First-principles data

| Formula | Symmetry | Case | Method | Remark | Result | experiment |
|---|---|---|---|---|---|---|
| Sr on Ge(001) | - | - | r2SCAN with HSE06 band edges | - | electron barrier 0.107 eV; hole barrier 0.546 eV | - |
| Al<sub>2</sub>CuLi | F-43m | (110) surface plane | GGA-PBEsol | - | work function 4.1 eV | - |
| TlPTeO<sub>5</sub> | P-1 | calculated at 300 K | r²SCAN | - | cubic forces at classical thermal displacements percent of harmonic 13; four phonon percent of heat carrying phonons scattering 20; tunnelling percent of conductivity 23 | - |
| SnCa<sub>2</sub>I<sub>3</sub> | P-3m1 | - | HSE | - | computed least direct gap 1.56 eV; computed band gap with spin-orbit coupling 1.01 eV | - |
| BaSb2F12 | P-1 | S on F's site, site 2i at 0.24 0.4 0.55 | r2SCAN+rVV10 with HSE06 band edges | further charges may be stable | emission width at 300 K (hole capture at charge -1) 0.73 eV | - |
| La3Rh2PdIn3 | P-62m | - | r²SCAN | - | mean Bader charge (La) 1.40 e; mean Bader charge (Rh) -1.37 e; mean Bader charge (Pd) -1.12 e; mean Bader charge (In) -0.11 e | - |
| CaSr<sub>2</sub>TeO<sub>6</sub> | Fm-3m | - | r²SCAN | - | volume 14 Å³/atom | CaSr2TeO6 (P21/c): volume = 13.91 Å³/atom (diffraction) |
| GaZnTaGe | I-4m2 | - | SCAN | doubtful: it includes the strain energy of another functional's geometry | formation energy -0.1 eV/atom | - |
| RhGaNiO<sub>4</sub> | P4<sub>1</sub>22 | - | r2SCAN+U | - | electron effective mass 0.77 m_e | - |
| ordered Sn<sub>0.75</sub>Ge<sub>0.25</sub>Se | P2/c | - | r2SCAN+rVV10 | - | states at the Fermi level 0.006 per eV per atom | - |
| Cu<sub>4</sub>PdY | P-6m2 | - | r²SCAN | - | formation energy -0.3 eV/atom | - |
| MgScY | I4mm | - | r²SCAN | - | permittivity at 633 nm (ε1) -0.67; permittivity at 633 nm (ε2) 22 | - |